Computed values

Within GGA-PBEsol, zinc-blende InP (F-43m) is found to have a conduction-band effective mass of 0.04 mₑ. As measured, InP (F-43m) has an electron mass of 0.077 m_e (conductivity).

Within r²SCAN, TiAl2Si (I-4m2) is found to have a line resistivity at 8 nm linewidth and 300 K (square cross-section, r2SCAN) of 86.7 micro-ohm cm and an electronic thermal conductivity at 300 K of 21 W/(m·K).

trigonal BeCdSSe (P3m1) ((0001) in-plane biaxial strain of -2.4%) was studied in GGA-PBEsol, where its elastic strain energy equals 8.651 meV per atom and its average in-plane stress (tensile positive) equals -2.761 GPa.

rhombohedral CuSc(CN$_2$)$_2$ (R$\bar{3}$m) was studied in r2SCAN+D4, where its lowest optical phonon frequency ω$_{opt}$(Γ) equals 19 cm^-1 and its wavenumber of the highest vibrational mode at the Brillouin zone center with TO–LO splitting equals 2333 cm^-1.

ScInN2 (P3m1) was studied in PBEsol on HSE06 bands with spin–orbit coupling, where its isotropically averaged electron mobility μ$_e$ at 300 K equals 621.8 cm² V⁻¹ s⁻¹, its μ$_e$ in the basal plane at 300 K equals 761.0 cm² V⁻¹ s⁻¹, its 300 K electron mobility along the crystallographic c-axis equals 343.5 cm² V⁻¹ s⁻¹, its average electron mobility μ$_e$ parallel to the strain plane at 300 K equals 761.0 cm² V⁻¹ s⁻¹, its out-of-plane electron mobility at 300 K under in-plane strain equals 343.5 cm² V⁻¹ s⁻¹ and its direction-averaged hole drift mobility at 300 K equals 16.62 cm² V⁻¹ s⁻¹.

Within r²SCAN, Sr2HfZrO6 (C2/m) is found to have a negative of the reaction energy with ice of 0.09 eV per molecule.

cubic CaPtSi (110) (P2$_1$3) was studied in r²SCAN, where its vacuum work function equals 2.92 eV.

tetragonal TaWN (P4/nmm) was studied in GGA-PBEsol, where its heat of formation equals -0.85 eV atom⁻¹.

Within HSE, orthorhombic Ag$_2$Bi$_2$SeS$_3$ (Imm2) is found to have a heat of formation of -0.25 eV atom⁻¹.

tetragonal Sr$_2$CoMnO$_6$ (I4/mmm) was studied in r2SCAN+U, where its D$_{calc}$ equals 5.61 g/cm^3 and its N(E$_F$) equals 0.44 per eV per atom.

MgCu2-type ThRu$_2$ was studied in r2SCAN+rVV10, where its heat of formation equals -0.30 eV atom⁻¹. In the lab, it shows a formation enthalpy of -86.69 kJ/mol (high-temperature direct synthesis calorimetry).

Within GGA-PBEsol, trigonal HfZr$_2$CN$_2$ (P$\bar{3}$m1) is found to have a ρ(300 K) of 13.8 micro-ohm cm.

Within PBEsol, quasi-harmonic to first order, tetragonal SrRu$_2$P$_2$ (I4/mmm) is found to have an α$_L$ (directional mean, 300 K, PBEsol) of 9.8 ppm/K, a PBEsol mean coefficient of linear thermal expansion (CLTE) between 300 and 1000 K of 10.4 ppm/K and a GGA-PBEsol mean Grüneisen coefficient at 300 K of 1.06.

monoclinic CdZn$_3$O$_4$ (Cm) was studied in PET-OMAD-S (machine-learned potential), where its arithmetic mean of the Voigt and Reuss shear moduli equals 29.91 GPa, its isotropic Young's modulus in the Voigt–Reuss–Hill (VRH) scheme equals 83.29 GPa, its ν$_{VRH}$ equals 0.392, its polycrystalline longitudinal elastic wave velocity v$_l$ equals 5.283 km/s, its polycrystalline shear wave velocity equals 2.225 km/s and its elastic-constant Debye temperature T$_D$ equals 320.2 K.

Within r²SCAN, tetragonal ScZrTi$_2$As$_2$ (I4mm) is found to have a D$_{calc}$ of 5.96 g/cm^3.

orthorhombic CsMgPo$_3$ (Cmcm) was studied in r2SCAN+rVV10, where its magnetization M equals 0.00 Bohr magnetons per atom.